DFT results

compound	symmetry	case	theory	atomic volume [Å³ per atom]	expt.
BaCuAsS3	Pbam	-	r2SCAN	25	-
YBiV<sub>2</sub>O<sub>8</sub>	I-4m2, No. 119	-	r2SCAN	14	-
LiCo2Si	Fm-3m	-	SCAN	10	-
Te3Se3	R3	-	r2SCAN+rVV10	30	-
Mg<sub>3</sub>AlGaSe<sub>6</sub>	R3m, No. 160	-	MACE-MPA-0 (machine-learned potential)	25	-
ScMg<sub>3</sub>Zn<sub>4</sub>	I4/mmm, No. 139	-	r2SCAN	18	-
SiCl<sub>4</sub> (silicon tetrachloride)	Pbcn, No. 60	-	r2SCAN	31	-
Pb<sub>0.867</sub>Zn<sub>0.133</sub>Se	Fm-3m, No. 225	substitutionally disordered alloy	r2SCAN+rVV10	28	-
V2Mo5Cr	Pbam	-	r2SCAN	15	-
nickeline (nickel arsenide)	P6<sub>3</sub>/mmc, No. 194	under biaxial strain of -1.5% in the (10-10) plane	PBEsol	14	unstrained NiAs (P63/mmc): volume = 14.07 Å³/atom (diffraction)
CoPdGe4	R-3m	-1% biaxial strain in the (0001) plane	HSE06	16	-
GaGe2Sb	I-42d	at 3 GPa	HSE06	25	-
Nb<sub>2</sub>MoRh<sub>9</sub>	P4/mmm, No. 123	-	r2SCAN	14	-
In<sub>3</sub>Al<sub>2</sub>P<sub>4</sub>Sb	R3m, No. 160	-	GFN1-xTB (tight binding)	25	-
ScRhSnAl<sub>4</sub>	P4/mmm, No. 123	-	PBEsol	18	-
CoRh<sub>2</sub>Ni	I-4m2, No. 119	-	r2SCAN	13	-